## PtCoO₂ [R-3m]
PBEsol results
remark: doubtful
phonon-limited basal-plane resistivity at 300 K: 2.551 μΩ-cm
c-axis ρe-ph at 300 K: 2792 μΩ-cm
λ: 0.063
electronic mean free path at T = 300 K: 54.38 nm
measured: resistivity = 1.8 μΩ cm (delafossite 3R, single crystal, in the basal plane, 295 K, electrical transport), resistivity = 1.82 μΩ cm (in the basal plane, 295 K, ion-beam-patterned bars)

## LiCuB2Se4 [I-4]
r2SCANh results
calculated band-gap energy: 2.58 eV

## ZrAsS [P4/nmm]
r2SCAN results
magnetization M: 0.00 μB per atom

## Ta₆C₃S [R-3m]
r2SCAN+rVV10 results
formation energy per atom: -0.78 eV/atom

## FeTiO3 [R3c]
r2SCAN results
mass per unit volume: 4.89 g/cm3
ΔE vs. competing phases: 44 meV per atom
cohesive energy Ec: 6.10 eV/atom
measured: density = 4.9 g/cm³ (wangdaodeite (LiNbO3 type))

## ThRu₂P₂ [P-3m1]
PBEsol results
volume: 17.6 Å³/atom

## SnO [P2₁3]
r2SCAN results
calculated Kane parameter Ep for the transition across the lowest direct bandgap: 1.74 eV
calculated optical absorption edge minus bandgap: 0.03 eV

## CsZnAs [C2/m]
r2SCAN+rVV10 results
calculated band-gap energy: 1.38 eV

## ZnTe
PBE results
calculated lowest direct bandgap: 1.333 eV
measured: band gap = 2.26 eV (298 K)

## CdC₂O₅ [C2]
r2SCAN results
magnetization M: 0.00 μB per atom

## TlOH [Pnma]
vdW-DF-cx results
volume: 14.8 Å³/atom

## NdAl₃(BO₃)₄ [R32]
HSE06 results
remark: 4f levels left out
calculated direct band gap: 7.23 eV

## wurtzite ZnS [P6₃mc]
PBEsol results
lowest optical phonon frequency at Γ (imaginary shown as negative): 68.76 cm⁻¹
mean phonon thermal conductivity κph at a temperature of 300 K: 42.08 W/mK
lattice contribution to the thermal conductivity normal to the c axis at 300 K: 41.88 W/mK
κph ∥ c at 300 K: 42.49 W/mK
average κL at 300 K (isotopically pure): 48.08 W/mK
measured: ZnS (phase not stated): thermal conductivity = 27 W/(m K) (grade ZnS(m)), thermal conductivity = 0.26 W/(cm K) (300 K); ZnS (wurtzite, P63mc): thermal conductivity = 27 W/(m K) (in the basal plane)

## UPtGe [P63mc]
r2SCAN results
volume: 20.5 Å³/atom
measured: UPtGe (Imm2): volume = 19.36 Å³/atom (diffraction)

## CdZnGe₂O₆ [R3]
r2SCAN results
mass per unit volume: 6.56 g/cm3
ΔE vs. competing phases: 29 meV per atom
cohesive energy Ec: 4.42 eV/atom

## LiV₄O₈ [Pm]
r2SCAN+U results
volume: 10.4 Å³/atom